Compound; Space group; Case; Functional; Remark; Result; experiment
zinc-blende SnGe; -; -; r²SCAN; -; V/N 28.8 Å3/atom; -
scandium sesquisulfide; Fddd; V_S defect, site 16e at 0.37 0.12 0.12, in the growth that favours it most; r²SCAN with HSE06 band edges; further charges may be stable; "E_form at the VBM (q = +2) -1.27 eV; E_form at the VBM (q = +1) 0.64 eV; E_form at the VBM (q = 0) 2.61 eV"; -
AuRbSe; Cmcm; -; HSE06; -; calculated minimum direct band gap 2.99 eV; -
BiSrO2Cl; Cmcm; -; r²SCAN; -; "Cl 3p PDOS per atom integrated over occupied states 5.7; centroid of the occupied Cl 3p PDOS (E_VBM = 0) -2.25 eV"; -
LaBa5; Cm; -; r²SCAN; -; "saturation magnetic polarisation Js 0.027 T; spin polarisation at the Fermi level 43 %"; -
PtPdGe2; P21/m; -; r²SCAN; -; "unscreened Drude plasma energy 4.74 eV; minimum unscreened plasma energy over polarizations 4.16 eV; lowest plasmon excitation energy 18.14 eV; total solar absorptance of an opaque surface 44 %; light transmittance τv of a 10 nm layer 21 %; width of the hyperbolic frequency range 0.00 eV"; -
LuP5O14; C2/c; -; r²SCAN; -; V/N 12.6 Å3/atom; volume 12.52 Å³/atom (298 K, diffraction)
A15 SnMo3; Pm-3n; +1.6% biaxial strain in the (110) plane, other dimensions held; PBEsol+DMFT; -; "maximum dynamically screened moment of a d shell in the paramagnetic state 0.081 μB; largest instantaneous d-electron local moment 1.777 μB; quasiparticle mass renormalization 1.127"; -
zirconium tungstate; C2/m; -; r²SCAN+rVV10; -; SOC-corrected cohesive energy 6.73 eV per atom; -
PdGeS3; Cmc21; sheet, 3 layers; rev-vdW-DF2; -; energy of cleavage 0.28 J m⁻²; -
PdNi4La2Ge3; P-4m2; -; r²SCAN; -; "La 5d projected DOS at the Fermi level (states/eV per La atom) 0.66; La 4f projected DOS at the Fermi level (states/eV per La atom) 0.089; Ni 3d projected DOS at the Fermi level (states/eV per Ni atom) 0.75; Pd 4d projected DOS at the Fermi level (states/eV per Pd atom) 0.44; Ge 4s projected DOS at the Fermi level (states/eV per Ge atom) 0.044; Ge 4p projected DOS at the Fermi level (states/eV per Ge atom) 0.57"; -
Zr3Te2Se; R32; -; HSE06; -; K0 112 GPa; -
HgMgTe2; Pmn21; -; PET-OMat-S (machine-learned potential); -; "softest optical mode frequency at q = 0 (negative if unstable) 18.82 cm⁻¹; mean κ_lat (T = 300 K) 1.251 W m-1 K-1; directionally averaged lattice thermal conductivity at room temperature without isotope scattering 1.260 W m-1 K-1"; -
Ce6Mg23As; Fm-3m; -; r²SCAN; -; ρ_calc 3.17 g/cc; -
AlCa2O3F; P4/nmm; -; r²SCAN; -; "electron density-of-states effective mass 0.97 m_e; effective DOS Nc (T = 300 K) 2.4e+19 cm^-3; energy separation between the two lowest conduction bands 0.00 eV; effective mass of holes 1.3 m_e; mdh* 3.2 m_e; NV (300 K) 1.4e+20 cm^-3"; -
Ba3H5I; Cmcm; -; r²SCAN; -; "ΔE_hull 11 meV per atom; energy of cohesion 3.02 eV per atom; ρ_calc 4.57 g/cc; SOC-corrected formation energy -0.903 eV per atom"; -
C54 Al2Ru; -; -; HSE12; -; calculated Eg 0.81 eV; band gap 0.3 eV (polycrystal, 95% dense, Arrhenius fit of resistivity above 500 K)
AuAg4La5; P4/mmm; -; r²SCAN; -; "imaginary dielectric function ε2 (interband only) at 0.5 eV 31; imaginary dielectric function ε2 (interband only) at 0.75 eV 27; imaginary dielectric function ε2 (interband only) at 1 eV 22; imaginary dielectric function ε2 (interband only) at 1.25 eV 18; imaginary dielectric function ε2 (interband only) at 1.5 eV 15; imaginary dielectric function ε2 (interband only) at 2 eV 13"; -
Pt4CaSi12; Im-3; -; r²SCAN; -; "closest Si–Si contact distance 2.39 angstrom; shortest Pt–Si bond length 2.43 angstrom; shortest Ca–Si bond length 3.23 angstrom"; -
CdEuGeSe4; Ama2; -; vdW-DF2; -; "a 11.072 angstrom; unit-cell parameter b 11.018 angstrom; c-axis length 6.968 angstrom"; a = 10.752, b = 10.627, c = 6.674 Å (293 K, X-ray diffraction, on the paper's own axes)
cobalt triantimonide; Im-3; -; optB88-vdW; -; a 9.135 angstrom; a = 9.035 Å (skutterudite, 298 K)
TiLaSiO5; C2/c; -; r²SCAN+U shifted to the HSE06 gap; -; "photon energy hν at the 1 per micron onset of direct absorption 3.85 eV; calculated blueshift of the absorption onset from the bandgap 0.84 eV; photon energy hν at the 10 per micron onset of direct absorption 4.09 eV; α_direct at λ = 589 nm 0.00 per μm; photovoltaic efficiency limit of a 0.5 μm film from direct optical transitions 1.0 %"; -
MgAcON; Pca21; -; r²SCAN; -; "Ac 6d PDOS per atom integrated over occupied states 1.5; centroid of the occupied Ac 6d PDOS (E_VBM = 0) -2.30 eV; Ac 5f PDOS per atom integrated over occupied states 0.4; centroid of the occupied Ac 5f PDOS (E_VBM = 0) -2.32 eV; O 2p PDOS per atom integrated over occupied states 5.3; centroid of the occupied O 2p PDOS (E_VBM = 0) -3.50 eV"; -
Cd7HgTe8; F-43m; Te_Hg defect; r²SCAN+rVV10 with HSE06 band edges; further charges may be stable; spectral width of the emission at room temperature (e⁻ capture, initial q = +1) 0.31 eV; -
Pt4Pd3Mn; I4/mmm; -; r²SCAN; -; "Mn spin moment magnitude (with SOC) 4.08 μB; Pt spin moment magnitude (with SOC) 0.24 μB; net μ_spin (SOC) 5.82 μB per formula unit"; -
AgNi3Mn2; P4/mmm; -; PET-OMat-S (machine-learned potential); without LO-TO splitting; highest Γ-point phonon frequency 251 cm⁻¹; -
Pt2TiHfCa; I-4m2; -; vdW-DF; -; calculated Eg 0.00 eV; -
In3AgPdNiGd3; P-6; -; r²SCAN; -; "avg. Bader vol. (Gd) 18.6 Å^3; avg. Bader vol. (Ni) 17.7 Å^3; avg. Bader vol. (Pd) 25.6 Å^3; avg. Bader vol. (Ag) 26.3 Å^3; avg. Bader vol. (In) 24.4 Å^3"; -
Cu2C3N3H3I2; Cmc21; -; HSE06; -; calculated Eg 2.16 eV; -
V2WTaC4; P2/m; -; HSE06; -; ΔEf -0.39 eV per atom; -
InGa5As3Sb3; P3m1; +0.8% biaxial strain in the (0001) plane; r²SCAN; -; out-of-plane strain ε⊥ for the (0001) orientation -0.403 %; -
KAgCaSeS; P-1; -; PET-MAD-S 1.6 (machine-learned potential); -; softest optical mode frequency at q = 0 (negative if unstable) 37.54 cm⁻¹; -